Simulation summary

crystal & symmetry & case & theory & remark & result & lab value \\
\hline
Tl2YAcSe4 & P2/m & - & r2SCAN+rVV10 & - & E_hull 37 meV/atom; atomisation energy per atom 4.56 eV atom⁻¹; calculated density 6.92 g/cm3; SOC-corrected formation energy -1.563 eV atom⁻¹ & - \\
ordered Rb0.5K0.5BaBr3 & R3 & - & r2SCAN+rVV10 & - & electron effective mass m* 0.43 m₀ & - \\
BaPdPtO6 & P312 & T = 300 K & r2SCAN & - & median group velocity of heat-carrying phonons along the direction of highest thermal conductivity 1.8 km/s; τ_median of heat carriers along the axis of largest κ 8.1 ps & - \\
Cu2MgI4 & P-42m & - & r2SCAN+rVV10 & - & ΔHf -0.58 eV atom⁻¹ & - \\
L12 TaIr3(100) surface & - & outermost layer a half-occupied layer of Ir, subsurface TaIr & r2SCAN & - & specific surface energy 3.59 J/m2 & - \\
BiNiSbO6 & P42nm & T = 300 K & r2SCAN+U & - & phonon thermal conductivity along the a axis 15 W m-1 K-1; κph ∥ b 15 W m-1 K-1; κ_lat (c axis) 16 W m-1 K-1 & - \\
ScRhPtCu & Pmmm & - & r2SCAN & - & average Bader charge of Sc 1.63 e; average Bader charge of Rh -0.64 e; average Bader charge of Pt -1.02 e; average Bader charge of Cu 0.03 e & - \\
Y2AuCuSi2 & P-6m2 & - & r2SCAN & - & density of states within about 0.2 eV of the Fermi energy 0.412 states/eV per atom & - \\
NaTl5Br6 & C2/m & - & r2SCAN+rVV10 & - & mean Bader basin volume V_Bader of Na 10.1 Å^3; mean Bader basin volume V_Bader of Tl 32.6 Å^3; mean Bader basin volume V_Bader of Br 39.2 Å^3 & - \\
Na3InP2 & Ibam & -2% (001) biaxial strain & HSE06 & - & calculated energy gap 1.58 eV & unstrained Na3InP2 (P21/c): band gap 1.37 eV (powder, UV-Vis reflectance) \\
iron vanadate (FeVO4) & Pnc2 & - & HSE06 & - & max abs(m) in Fe atomic spheres 4.02 μ_B & FeVO4 (P-1): ordered moment 4.51 μB (for Fe, the largest of three sites, along the ellipse's major axis, at 2 K, by neutron diffraction) \\
KBaInBr6 & P-31c & - & r2SCAN+rVV10 & - & ΔHf -1.68 eV atom⁻¹ & - \\
Sc5Pt4Zn & P4/mmm & - & r2SCAN & - & average volume per atom 17.8 Å3/atom & - \\
ZnTe(110) (F-43m) on top of CuInSe2(110) (I-42d) & - & - & r2SCAN+rVV10 & - & separation work 0.966 J/m2; d_min (film–substrate) 2.42 angstrom; interface dipole Δ -0.161 eV & - \\
SrBe3O4 & P-62c & holes & r2SCAN+SOC & - & maximum PF/τ at 300 K 15 ×10¹⁰ W/(m K² s); maximum PF/τ at 600 K 33 ×10¹⁰ W/(m K² s) & - \\
BaHOCl & P63mc & fixed BaHOBr cell & optB88-vdW & - & calculated min. direct gap 4.743 eV & - \\
Sr2AuGa & P21/m & - & r2SCAN & - & C44 12.8 GPa; C55 14.6 GPa; C66 13.9 GPa; C15 2.1 GPa; C25 -2.0 GPa; C35 -4.4 GPa & - \\
WAlO4 & Cmmm & +1.5% (001) biaxial strain & PBEsol & - & density of states within about 0.2 eV of the Fermi energy 0.225 states/eV per atom; strain energy 6.966 meV/atom; ⟨σ∥⟩ (tension positive) 7.358 GPa & - \\
Fe2PdSn & P21/m & - & r2SCAN & the magnetic order is undecided & highest magnetic moment on any atom 2.97 μ_B; volume magnetization μ0M 1.00 T; absolute spin polarisation at the Fermi level 38 %; energetic preference for ferromagnetism over the lowest-lying alternative ordering 0.0 meV per magnetic atom & - \\
CaYRh4Ge4 & P4/mmm & - & r2SCAN & - & average Bader charge of Ca 1.43 e; average Bader charge of Y 1.79 e; average Bader charge of Rh -0.67 e; average Bader charge of Ge -0.13 e & - \\
SrAlB3O7 & Cmme & free carriers (electrons) & HSE06+SOC & - & maximum PF/τ at 300 K 3.7 ×10¹⁰ W/(m K² s); maximum PF/τ at 600 K 10 ×10¹⁰ W/(m K² s); maximum PF/τ at 900 K 20 ×10¹⁰ W/(m K² s) & - \\
chalcopyrite zinc tin arsenide(101) surface & - & outermost layer As, subsurface Zn and, on the other side, outermost layer Zn, subsurface As & r2SCAN+rVV10 & - & average surface energy 0.95 J/m2; mean surface stress (fxx + fyy)/2 (tension positive) 1.2 N/m & - \\
C26H22MnN12 & P-1 & - & r2SCAN+rVV10 & - & C11 18.1 GPa; C12 11.9 GPa; C13 8.1 GPa; C22 35.5 GPa; C23 7.1 GPa; C33 22.1 GPa & - \\
Cu3TaSe2S2 & Cmm2 & T = 300 K & r2SCAN & - & lattice contribution to the thermal conductivity 5.3 W m-1 K-1; isotopically pure lattice thermal conductivity 5.4 W m-1 K-1; κ_lat (grain size 100 nm) 2.9 W m-1 K-1; lattice heat diffusivity 3.0 mm²/s; ρc_v 1.77 MJ/(m³ K); heat-capacity-weighted anharmonic linewidth (% of frequency) 2.1 & - \\
ZrTiWSi6 & P2 & - & PBEsol & - & intrinsic resistivity at 300 K 17.6 μΩ·cm & - \\
hexagonal palladium monotelluride & - & - & r2SCAN+rVV10 & - & average volume per atom 21.4 Å3/atom & volume 21.17 Å³/atom (diffraction) \\
SrCuTeO6 & P312 & - & r2SCAN & - & average volume per atom 13.6 Å3/atom & - \\
W(100) (Pm-3n) on top of ZnO(10-10) (P63mc) & - & - & r2SCAN+rVV10 & this method failed a lab check: work of separation & separation work 2.90 J/m2 & - \\
NaZnCl3 & C2/c & - & r2SCAN+rVV10 & - & ΔHf -1.69 eV atom⁻¹ & - \\
NbMoCr4 & F-43m & - & PBEsol & - & density of states within about 0.4 eV of the Fermi energy 1.290 states/eV per atom & - \\
KCuBr2 & Cmcm & - & r2SCAN+rVV10 shifted to the HSE06 gap & - & RI at 589 nm (along a) 1.93; index of refraction for b-polarized light (589 nm) 1.90; RI at 589 nm (along c) 1.90 & - \\
BiCu3O4 & Pm-3n & - & HSE06 & - & calculated energy gap 0.00 eV & - \\